First-principles data

## PtPdH6 (No. 148)
r²SCAN results
density of states within about 0.2 eV of the Fermi level: 0.124 states/eV per atom

## V2CuBaO7 (No. 62)
r²SCAN results
shear modulus: 35.1 GPa
Young's modulus: 92.4 GPa
Poisson ratio: 0.31
density: 4.45 g/cm³
hydrostatic bulk modulus: 80.7 GPa
universal anisotropy index: 1.8

## VTa7 (No. 47), -0.8% isotropic strain within the (100) plane
r²SCAN results
density of states within about 0.2 eV of the Fermi level: 1.345 states/eV per atom
energy relative to the unstrained cell: 1.733 meV/atom
mean in-plane stress, positive in tension: -1.874 GPa

## Nb3Te2 (No. 11)
r²SCAN results
elastic constant (C44): 63.1 GPa
elastic constant (C55): 31.1 GPa
elastic constant (C66): 43.4 GPa
elastic constant (C15): 0.6 GPa
elastic constant (C25): -9.8 GPa
elastic constant (C35): 5.9 GPa

## GaBaTeO6 (No. 163)
r²SCAN results
nearest neighbours (Te–O): 1.92 Å
nearest neighbours (Ga–O): 1.98 Å
nearest neighbours (Ba–O): 2.69 Å

## CeMnAs2O8 (No. 119)
r2SCAN+U results
mean spins with what they induce (Mn): 5 μB

## MnAgO2 (No. 63)
r2SCAN+U shifted to the HSE06 gap results
refractive index at long wavelengths: 2.40
electronic permittivity: 5.76
refractive index at 589 nm: 2.55
birefringence at long wavelengths: 0.271
birefringence at 589 nm: 0.339
onset of direct absorption at 1 per μm: 2.69 eV

## AlIrTiMg (No. 216), aluminum vacancy, at the defect's most favorable μ limit
r2SCAN with HSE06 band edges results
formation energy with Fermi level in mid gap: 0.42 eV

## CuIr2YB (No. 123)
r²SCAN results
field gradient Vzz (B): 1.16 ×10²¹ V/m²
field gradient's asymmetry (B): 0.00
quadrupole coupling size (B): 1.13 MHz
highest NQR line (B): 0.567 MHz

## C16H19NO3S (No. 1)
r2SCAN+rVV10 results
hole mass (along [110]): 3.5 m_e

## TaLiO2 (No. 194)
r²SCAN results
volume: 9.5 Å³/atom

## ordered Cd0.4Zn0.6Se0.2Te0.8 (No. 160)
PBEsol results
lowest optical phonon at the zone centre (negative if imaginary): 24.82 cm⁻¹
mean lattice thermal conductivity at 300 K: 5.357 W/(m K)
lattice thermal conductivity across the c axis at 300 K: 5.805 W/(m K)
mean lattice thermal conductivity at 300 K with a single isotope of each element: 5.473 W/(m K)

## ZnBaP2O7 (No. 2)
r²SCAN results
rms displacement along one axis at 298 K (Ba): 0.095 Å
rms displacement along one axis at 298 K (Zn): 0.097 Å
rms displacement along one axis at 298 K (P): 0.082 Å
rms displacement along one axis at 298 K (O): 0.105 Å

## BaLaAlO4 (I4mm), on the lattice of BaLaFeO4
HSE06 results
computed band gap: 4.56 eV

## SnSc2Tl2Se6 (No. 12)
r2SCAN+rVV10 results
energy above hull: 33 meV/atom
cohesive energy: 4.13 eV/atom
density: 5.92 g/cm³
formation energy with spin-orbit coupling: -1.119 eV/atom

## Cu5Sn2S7 (Cc)
r²SCAN results
states at the Fermi level per eV per atom of its element (Cu 3d): 0.51
states at the Fermi level per eV per atom of its element (Sn 5s): 0.007
states at the Fermi level per eV per atom of its element (Sn 5p): 0.042
states at the Fermi level per eV per atom of its element (S 3p): 0.36

## PbK2P4O12 (No. 82)
r²SCAN results
highest phonon frequency: 1318 cm-1
highest longitudinal phonon frequency at gamma: 1315 cm-1
mean phonon frequency: 469 cm-1
Debye temperature of the mean phonon frequency: 900 K
widest phonon gap: 90 cm-1
zero point energy: 87.3 meV/atom

## Cu6PtNi (No. 123)
r²SCAN results
unscreened plasma energy of free electrons: 6.11 eV
plasmonic quality −ε1/ε2 at 633 nm: 0.55
sunlight absorbed by an opaque piece: 32 %
daylight through a 10 nm film: 25 %
width of hyperbolic range: 0.00 eV
mean interband ε2 from 800 to 2500 nm: 33

## AlSc2Sb (No. 63)
PBEsol results
remark: without LO-TO splitting
highest zone-center phonon frequency: 347 cm-1

## LaB2O4F (Pbca), at 300 K
r²SCAN results
frequency below which heat is carried in 100 nm grains (50%): 402 cm-1
frequency below which heat is carried in 100 nm grains (90%): 835 cm-1

## NaK2SbCl6 (No. 14)
r2SCAN+rVV10 results
electron mass (along b): 0.77 m_e
electron mass (at 3° from c): 1.4 m_e
electron mass (at 3° from the normal to the bc plane): 2.1 m_e

## RhFeSrSi2 (No. 119)
r²SCAN results
Neel temperature: 205 K
mean field temperature: 442 K
Curie Weiss temperature: -717 K
magnon bandwidth: 196 meV
fastest magnon speed: 110 km/s

## KN3H8 (No. 20), (100) face, 2 H termination above 2 H, N, 2 H, 2 N, 2 H and 2 K, from the bulk band edges
r2SCAN+rVV10 results
surface ionization energy: 4.49 eV

## wolframite-type NiMoO4 (P2/c)
PBEsol+U+SOC results
largest spin moment on one atom: 1.759 μB
largest orbital moment on one atom, in size: 0.193 μB
experiment: NiMoO4 (C2/m): ordered moment = 1.62 μB (for Ni, 1.5 K, neutron powder diffraction)